Computed values

- AuCd (Pmma), using the MgCd cell parameters: LDA DOS near EF (about ±0.4 eV) 0.301 states/eV per atom
- KLi2H3S3 (Cm): HSE06 computed Eg (direct) 4.52 eV
- Ga2ZrSe4 (R3m): r²SCAN+rVV10 theoretical density 5.20 g cm⁻³, E_hull (compound itself excluded from the hull) 0 meV atom⁻¹, cohesive energy per atom 4.32 eV/atom
- K3YV2O8 (P-3m1): r2SCAN EST (electron) 0.76 eV, electron polaron level depth (E_CBM − ε_pol) 1.97 eV
- γ-InSe (R3m), sheet, 1 layer: r²SCAN+D3(BJ) energy of cleavage 0.3 J m⁻²
- LiF (Fm-3m): PBEsol (remark: without LO-TO splitting) highest optical phonon frequency at Γ 306 cm-1 [experimental value: highest zone-centre phonon = 305.2 cm⁻¹]
- zinc selenogallate (ZnGa2Se4) (C2/m): derived from a calculation of effective masses (r²SCAN on HSE06+D3's structure, without spin-orbit coupling) r2SCAN-calculated average conduction-band effective mass parallel to the layers 0.41 m_e
- silver gallium ditelluride (AgGaTe2) (I-42d): vdW-DF-C09 computed band gap Eg 0.2 eV [experimental value: band gap = 1.32 eV (chalcopyrite, 300 K)]